DFT results

crystal  space group  system  method  remark  result  experiment
Ba3SiO5  I4/mcm  Al on Si's site  r2SCAN with HSE06 band edges  further charges may be stable  trap level E$_t$ − E$_v$ (0/−) 0.73 eV; trap depth E$_c$ − E$_t$ (0/−) 4.28 eV  -
tetragonal RbBiV$_2$O$_6$  I$\bar{4}$2m, no. 121  -  DFT (PBEsol)  -  electronic density of states near the Fermi level (within about 0.2 eV) 0.400 states/eV per atom; spin polarization P close to the Fermi level 1.96 %; maximum atom-resolved spin moment 0.306 Bohr magnetons  -
RbBiBe2F8  R32  -  r2SCAN meta-GGA  -  magnitude of e²qQ/h at the Bi site 115 MHz; highest Bi NQR frequency 19.2 MHz; V$_{zz}$ at the Be nucleus -0.47 ×10²¹ V/m²; quadrupole asymmetry parameter for beryllium 0.00; magnitude of e²qQ/h at the Be site 0.597 MHz; highest Be NQR frequency 0.299 MHz  -
hexagonal Y$_3$Mg$_3$IrCuZn  P$\bar{6}$, no. 174  -  r2SCAN meta-GGA  -  bare intraband plasma frequency ħω_p 3.64 eV; lowest principal unscreened plasma frequency 3.11 eV; position of the lowest plasmon resonance 12.67 eV; −ε$_1$/ε$_2$ at 633 nm 0.46; fraction of incident sunlight absorbed by an opaque specimen 35 %; visible light transmittance of a 10 nm film 27 %  -
Hf2Pd2GaSb  I-42d  at 300 K  r2SCAN meta-GGA  -  lattice thermal conductivity κ$_L$ 9.8 W/m-K; lattice thermal conductivity κ$_{pure}$ of isotopically pure material 9.9 W/m-K; phonon thermal conductivity for a grain size of 100 nm 5.1 W/m-K; phononic thermal diffusivity 5.0 mm²/s; constant-volume heat capacity 1.97 MJ/(m³ K); anharmonic linewidth/frequency (heat-capacity-weighted, %) 0.58  -
orthorhombic NaCuTiS$_3$  Pnma, no. 62  electron trapped by its own lattice distortion  r2SCAN meta-GGA  no self-trapped carrier was found  polaron self-trapping energy 0.00 eV  -
trigonal Mg$_2$Ga$_2$S$_5$  P$\bar{3}$m1, no. 164  free carriers (electrons)  r2SCAN+SOC  -  highest power factor normalised by the relaxation time at room temperature 9.3 ×10¹⁰ W/(m K² s); highest power factor normalised by the relaxation time at 600 K 29 ×10¹⁰ W/(m K² s); highest power factor normalised by the relaxation time at 900 K 54 ×10¹⁰ W/(m K² s)  -
orthorhombic Bi$_2$ZnO$_5$  Pbca, no. 61  -  r2SCAN shifted to the HSE06 gap  -  calculated excess of the optical onset over the energy gap 0.43 eV; lowest photon energy with direct absorption coefficient α$_{dir}$ ≥ 10 μm⁻¹ 2.53 eV; direct-transition absorption coefficient α(589 nm) 2.1 per μm; photovoltaic efficiency limit of a 0.5 μm film from direct optical transitions 19.8 %  -
ScCmO3  Pnma  -  r2SCAN meta-GGA  -  total magnetization 0.00 μB per formula unit  -
orthorhombic La$_2$InSi$_2$  Pbam, no. 55  -  r2SCAN+rVV10  -  atomic volume 25.3 Å³/atom  -
Ti5Ta5Nb2  P-1  -  r2SCAN meta-GGA  -  elastic stiffness constant C$_{11}$ 232 GPa; elastic stiffness constant C$_{12}$ 106 GPa; elastic stiffness constant C$_{13}$ 114 GPa; elastic stiffness constant C$_{22}$ 214 GPa; elastic stiffness constant C$_{23}$ 137 GPa; elastic stiffness constant C$_{33}$ 215 GPa  -
monoclinic SrZn$_2$Sn$_2$  P2$_1$/m, no. 11  -  r2SCAN meta-GGA  -  Sr 4d partial density of states at the Fermi level per eV per Sr atom 0.14; Zn 3d partial density of states at the Fermi level per eV per Zn atom 0.006; Sn 5s partial density of states at the Fermi level per eV per Sn atom 0.035; Sn 5p partial density of states at the Fermi level per eV per Sn atom 0.26  -
cubic Mo$_4$GaTe$_4$Se$_4$  F$\bar{4}$3m, no. 216  -  PET-OMat-S (machine-learned potential)  -  atomic volume 23.8 Å³/atom  volume 23.03 Å³/atom (diffraction)
trigonal La$_3$Pb$_2$Ga  P$\bar{3}$m1, no. 164  -  PET-MAD-S 1.6 (machine-learned potential)  -  frequency of the lowest Γ-point optical mode (negative values denote imaginary frequencies) -32.06 1/cm  -
tetragonal Mg$_2$Rh$_3$Ga  P4/mmm, no. 123  -  r2SCAN meta-GGA  metallic, and in good metals electrons carry most of the heat  bulk-to-shear modulus ratio 1.86; speed of longitudinal sound waves 5.58 km s⁻¹; shear sound velocity 3.12 km s⁻¹; average sound velocity 3.48 km s⁻¹; Debye temperature (Θ$_D$) 427 K; κ$_{min}$ 1.1 W/m-K  -
CdCl2-type cadmium bromide  -  -  r2SCAN+rVV10  -  Cd c-axis RMS displacement at 298 K 0.182 Å; root-mean-square displacement of cadmium perpendicular to the c axis at 298 K 0.124 Å; Br c-axis RMS displacement at 298 K 0.143 Å; root-mean-square displacement of bromine perpendicular to the c axis at 298 K 0.134 Å  -